Computed values

Calculations on BaPbCr2O8 (C2/m) with DFT-r2SCAN yield a mean Bader charge (Ba) of 1.71 e, a mean Bader charge (Pb) of 1.60 e, a mean Bader charge (Cr) of 2.18 e and a mean Bader charge (O) of -0.96 e. Calculations on C20H24Cd2Cl4N2O4 (P-1) with r²SCAN+rVV10 yield a mean Bader basin volume (N) of 10.5 Å³, a mean Bader basin volume (H) of 5.9 Å³, a mean Bader basin volume (Cd) of 15.1 Å³, a mean Bader basin volume (C) of 10.0 Å³, a mean Bader basin volume (O) of 16.1 Å³ and a mean Bader basin volume (Cl) of 31.4 Å³. With DFT-r2SCAN, we obtain for Ni4Cu (I4/m) a quadrupole coupling size (Cu) of 1.50 MHz and a highest NQR line (Cu) of 0.751 MHz. With r²SCAN with HSE06 band edges, we obtain for the Al_C defect in Al3 C3 Sc1 (P63/mmc) (Wyckoff position 4f (1/3, 2/3, 0.09)) (remark: further charges may be stable) a transition level above valence band (+3/+2) of 0.33 eV, a transition level below conduction band (+3/+2) of 0.42 eV, a transition level above valence band (+2/+1) of 0.36 eV, a transition level below conduction band (+2/+1) of 0.39 eV, a transition level above valence band (+1/0) of 0.41 eV and a transition level below conduction band (+1/0) of 0.33 eV. Calculations on La4PtIn12 (Im-3m) with DFT-r2SCAN yield an interband ε2 (3 eV) of 9.2 and an interband ε2 (5 eV) of 8.5. Calculations on Li2 Na2 O4 Pd1 (C2/m) with r²SCAN + spin-orbit coupling yield a valence spin splitting of 0.00 meV, a valence spin splitting coefficient α of 0.00 eV Å, a conduction spin splitting of 0.00 meV and a conduction spin splitting coefficient α of 0.00 eV Å. Calculations on Cr1 Mo2 O6 Ta1 (R3) with DFT-PBEsol (remark: doubtful) yield a density of states within about 0.2 eV of the Fermi level of 0.377 states/eV per atom, a spin polarisation near the Fermi level of -13.07 %, a shear modulus (Hill average) of 86.83 GPa, a Young's modulus (Hill average) of 231.4 GPa, an elastic constant C11 of 265.8 GPa and an elastic constant C12 of 170.8 GPa. With DFT-r2SCAN, we obtain for the As_Ge-As_Ge associate in rutile GeO2 (remark: at or just beyond a band edge in HSE06) a transition level above valence band (0/-2) of 3.15 eV. Calculations on As3 Cd4 Rb1 (R-3m) with r²SCAN + spin-orbit coupling (remark: The undoped crystal's own electrons and holes change the coefficient by 10 μV/K or more up to 10¹⁹ per cm³ at 300 K, up to 10²⁰ at 600 K and up to 10²⁰ at 900 K, and the second set's often at heavier doping and lower temperature too. Those values, of which some even have their sign reversed, hang on the gap, and on giving electrons and holes the same relaxation time. r2SCAN usually makes a gap too narrow) yield a undoped conductivity over relaxation time (300 K) of 1.4 ×10¹⁸ per Ω m s, a undoped conductivity over relaxation time (600 K) of 4.0 ×10¹⁸ per Ω m s and a undoped conductivity over relaxation time (900 K) of 6.7 ×10¹⁸ per Ω m s. Calculations on Co1 Cr1 Cu1 Sn1 (P4/nmm) with PBEsol+DMFT yield a calculated band gap of 0.00 eV. Calculations on AlInP2 (100) [zincblende (110)] covered by AgIn5Se8 (001) with r²SCAN+rVV10 with HSE06 band edges yield a valence offset (film less substrate) of -0.02 eV and a conduction offset (film less substrate) of -1.03 eV. With DFT-r2SCAN, we obtain for Bi1 In2 Pt9 (P4/mmm) a plasma frequency of 2.40 eV, a rms Fermi velocity of 2.78 ×10⁵ m/s, a resistivity times mean free path of 25.2 ×10⁻¹⁶ Ω m², a lowest plasma frequency of 2.18 eV, a highest plasma frequency of 2.50 eV and a resistivity times mean free path along best axis of 23.8 ×10⁻¹⁶ Ω m². With DFT-r2SCAN, we obtain for Ge1 O1 Zr3 (Cmcm) a lattice constant a of 3.541 Å, a lattice constant b of 11.08 Å, a lattice constant c of 8.561 Å, a density of 7.165 g/cm³ and a mean distance to the nearest neighbour of 2.390 Å. Calculations on ordered Mg0.75Hg0.25O (Pmn21) with DFT-r2SCAN yield a calculated least direct gap with spin-orbit coupling of 1.70 eV. With SOGGA, we obtain for Al3 Br1 Hg3 I2 S3 (P31m) (remark: doubtful) an electron effective mass of 0.31 electron masses. Calculations on the orthorhombic WP2(100) surface (d_slab = 9.5 Å) with DFT-HSE06 yield a calculated band gap of 0.00 eV. In the lab, bulk WP2 (Cmc21) shows a band gap of 0 eV (a metal, no gap).